Computed values

formula  space group  case  theory  remark  result  expt.
trigonal BaSrAu2Ga2  P-3m1  -  r²SCAN  -  average partial charge on barium by Bader partitioning 1.27 e; average partial charge on strontium by Bader partitioning 1.42 e; average partial charge on gold by Bader partitioning -1.26 e; average partial charge on gallium by Bader partitioning -0.08 e  -
Zr2Ir2In  P4/mbm  -  r²SCAN  -  ε_2 at 3 eV excluding the intraband (Drude) term 17; ε_2 at 5 eV excluding the intraband (Drude) term 14  -
HgCdTe2  P-4m2  Cd migration by the interstitial mechanism, charge: 2, path: the easiest  r2SCAN+rVV10 on a learned potential's paths  -  E_mig 0.50 eV  -
rhombohedral Ca4As2HBr  R-3m  in the unit cell of Sr4As2HBr  DFT-LDA  -  theoretical bandgap 1.62 eV  -
triclinic Na2InVF6  P1  -  r2SCAN+U  -  N_v at room temperature 2.3e+20 cm^-3; energy separation to the next valence band of the same spin 0.12 eV; absolute energy difference between the majority- and minority-spin VBMs 0.90 eV  -
PmSmHo2N4  P2/m  -  r²SCAN  -  average electron effective mass 0.16 m_0  -
tetragonal SrCaRh2Si2  P4mm  -  r²SCAN  -  ε_2 at 3 eV excluding the intraband (Drude) term 8.1; ε_2 at 5 eV excluding the intraband (Drude) term 4.6  -
Zr2NbGe2  P4/mbm  -  r²SCAN  -  volume-normalized absorption cross section of a small nanosphere in water (400–700 nm) 13 μm²/μm³; volume-normalized absorption cross section of a small nanosphere in water (700–1350 nm) 5.7 μm²/μm³  -
cubic TiTa2Mo  F-43m  -  GGA-PBEsol  -  lowest Γ-point phonon frequency excluding acoustic modes (imaginary reported as negative) 135.8 cm^-1; electron-phonon mass enhancement parameter λ 1.139; electron MFP at room temperature 2.283 nm  -
rhombohedral PaU3S4  R-3m  -  r²SCAN  -  magnetization M 1.10 μB/atom  -
anti-NiAs-type NbN  -  uniaxial strain ∥ [0001]: +1.6%, transverse dimensions constant  DFT-LDA  -  lowest Γ-point phonon frequency excluding acoustic modes (imaginary reported as negative) 181.2 cm^-1  -
melt-quenched amorphous La18.18Si18.18O63.64  -  La-site Gd (Gd_La)  HSE  this method failed its lab check; a learned potential made the glass; the carrier often lies away from the defect  standard deviation of the (0/-1) trap level above E_V among sites 0.33 eV  -
SrRuO3  R-3c  -  r²SCAN  -  ΔE_f -2.05 eV/atom  -
monoclinic AgZn3Ga4  C2/m  -  r²SCAN  -  zz component of the Ag electric-field-gradient tensor in its principal axis system 4.02 ×10²¹ V/m²; η_Q(Ag) 0.00  -
monoclinic MgCdSeTe (010) surface  Cc  8.8 Å slab  DFT-LDA  -  surface IP 5.91 eV  -
orthorhombic InGaSeS2  Cmc21  -  r²SCAN  -  electronic dielectric permittivity ε_el (r2SCAN meta-GGA) 6.45  -
hexagonal Ti6MnGe2  P-62m  -  r²SCAN  -  Mn magnetic moment 1.89 μB  -
interface between Au(001) and baddeleyite-structured HfO2(−111)  -  -  r2SCAN+rVV10 with HSE06 band edges  -  electron Schottky barrier 2.30 eV  Au on HfO2: Schottky barrier for electrons = 3.7 eV (ALD film on (100) Si, internal photoemission)
NaAgSrBr4  Imma  -  r2SCAN+rVV10  -  average electron effective mass 0.34 m_0  -
hexagonal HfNbSnC  P63mc  -  r²SCAN  -  reflectance trough wavelength 400 nm; dip reflectivity R_dip 44 %  -
tetragonal scheelite BiVO4  -  -  GGA-PBEsol  -  ε(0) 52.3  BiVO4 (C2/c): static permittivity = 68 (polycrystal, microwave measurement at 5 GHz)
V2CrNi9  P4/mmm  -  r²SCAN  -  magnetisation μ_0M 0.38 T; spin polarization at E_F 88 %  -
amorphous Si55Ta45 oxynitride with 8% N  -  -  HSE  a learned potential made the glass  theoretical gap with tail states 4.104 eV  -
La(SO4)Cl  P21/c  -  HSE  -  electronic dielectric constant 3.02; RI 1.74; birefringence Δn 0.027; sub-bandgap reflectance 0.073; electronic contribution to the polarizability 10.6 Å³ per formula unit  -
tetragonal CaLa2Mg  P4/mmm  -  r²SCAN  -  occupation n_5d per La atom 2.7; barycentre of the filled part of the La 5d band referenced to the Fermi energy -0.92 eV; occupation n_4f per La atom 0.1; barycentre of the filled part of the La 4f band referenced to the Fermi energy -0.57 eV  -
triclinic VRh8Pt2  P-1  -  r²SCAN  -  V/N 13.9 Å^3/atom  -
triclinic Ca3C3Se  P1  -  r²SCAN  -  inverse volume compressibility 52.7 GPa  -
monoclinic Y6ScAlN8  P2/m  -  r²SCAN  -  theoretical widest DOS gap near the Fermi level E_F 0.599 eV; theoretical E_LUMO − E_HOMO 0.599 eV  -
trigonal AgAl5  P-3m1  -  EAM (force field)  -  lowest Γ-point phonon frequency excluding acoustic modes (imaginary reported as negative) 50.21 cm^-1  -
orthorhombic BaCa2PtO5  Immm  -  r²SCAN  -  size of the Ca NMR quadrupolar coupling C_Q 2.11 MHz; highest Ca NQR frequency 0.431 MHz  -
hexagonal Ca2NI  P63/mmc  -  GGA-PBEsol  -  lowest Γ-point phonon frequency excluding acoustic modes (imaginary reported as negative) 52.22 cm^-1; mean high-frequency relative permittivity 5.849; mean long-wavelength refractive index 2.418; extraordinary minus ordinary refractive index 0.014  -
type-II clathrate Si  Fd-3m  at a temperature of 300 K  r²SCAN  -  phonon frequency below which 50% of the heat is carried 71 cm^-1; phonon frequency below which 90% of the heat is carried 160 cm^-1  -